FePdSb6 (C2/m) / r2SCAN / mean atomic volume 25 Å³/atom
VRhIr2 (Amm2) / r2SCAN / mean atomic volume 14 Å³/atom
FeNbF6 (Fm-3m) / PBEsol / mean atomic volume 16 Å³/atom; vs measured: FeNbF6 (R-3): volume = 14.85 Å³/atom (diffraction)
Y2SnF8 (C2/m) / r2SCAN / mean atomic volume 13 Å³/atom
Li5Fe2N4 (I222) / r2SCAN / mean atomic volume 10 Å³/atom
BeSe (P42/mnm) / PBEsol / mean atomic volume 18 Å³/atom
NiCO3·5H2O (P-1) / r²SCAN+rVV10 / mean atomic volume 8 Å³/atom
LaHfRh2 (P4/mmm) / vdW-DF-cx / mean atomic volume 19 Å³/atom
CaCu3Si2 (C2/m) / r2SCAN / mean atomic volume 16 Å³/atom
MgZn5Ga6 (P2/m) / r2SCAN / mean atomic volume 16 Å³/atom
Sc2TaFe2 (Cmmm) / r2SCAN / mean atomic volume 17 Å³/atom
Ir6Zn3Al2Ga (Immm) / SevenNet-l3i5 (machine-learned potential) / mean atomic volume 14 Å³/atom